First-principles data

formula	symmetry	system	theory	remark	result	measured
P63/mmc InSe(0001) on Ia-3 Dy2O3(110)	-	-	r2SCAN+rVV10 with HSE06 band edges	4f levels left out	valence offset (film less substrate) 0.67 eV; conduction offset (film less substrate) -3.70 eV	-
Zr5Sb3S	P63/mcm	-	r2SCAN	-	density 7.51 g/cm³; energy above competing phases -6 meV/atom; cohesive energy 5.40 eV/atom; states at Fermi level 0.51 per eV per atom	-
Nb5ZnSb2	I4/mcm, No. 140	(110) surface	r2SCAN	-	surface energy 1.66 J/m²	-
X2 phase yttrium monosilicate	-	at a temperature of 300 K	r2SCAN	-	lattice thermal conductivity 3.7 W/(m K); isotopically pure lattice thermal conductivity 3.7 W/(m K); lattice thermal conductivity in 100 nm grains 2.7 W/(m K); lattice thermal diffusivity 1.7 mm²/s; isochoric heat capacity 2.23 MJ/(m³ K); heat capacity weighted anharmonic linewidth percent of frequency 1.8	thermal conductivity 3.5 W/(m K) (polycrystal, 295 K, approximate measured value quoted from Tian 2016)
LaMg2NbN4	Pmn21, No. 31	zirconium on the lanthanum site, Δμ at the growth limit of lowest defect ΔHf	r2SCAN with HSE06 band edges	further charges may be stable	formation energy with Fermi level in mid gap 0.60 eV	-
Sr2Ag2F7	C2/m, No. 12	-	r2SCAN	-	elastic constant (C44) 0.7 GPa; elastic constant (C55) 10.0 GPa; elastic constant (C66) 4.5 GPa; elastic constant (C15) -13.6 GPa; elastic constant (C25) 5.7 GPa; elastic constant (C35) -4.6 GPa	-
fergusonite-type samarium orthotantalate	-	-	r2SCAN	-	mean Bader basin volume (Sm) 14.6 Å³; mean Bader basin volume (Ta) 9.7 Å³; mean Bader basin volume (O) 13.2 Å³	-
C4F6	R-3m	at 3 GPa	PET-MAD-S 1.6+D3(BJ) (machine-learned potential)	-	volume 11.1 Å³ per atom	-
Y2MnNi4As3	P-4m2	on the lattice of Y2MnNi4P3	LDA	-	density of states within about 0.2 eV of the Fermi level 0.609 states/eV per atom; spin polarisation near the Fermi level 8.32 %; largest spin moment on one atom 2.570 μB	-
wurtzite cadmium(II) telluride	-	interstitial silver atom	r2SCAN+rVV10	-	volume that one added Ag atom takes up 14.1 Å³; change of the cell's net moment with one Ag atom added 0.00 μB	-
hexagonal boron nitride	P63/mmc, No. 194	Hf_{i} diffusion, charge state +2, unpaired electrons: 2	HSE06	-	migration barrier (within the (0 0 1) plane) 0.97 eV	-
YSc2Al6	P6/mmm	-	LDA	-	density of states within about 0.2 eV of the Fermi level 0.393 states/eV per atom	-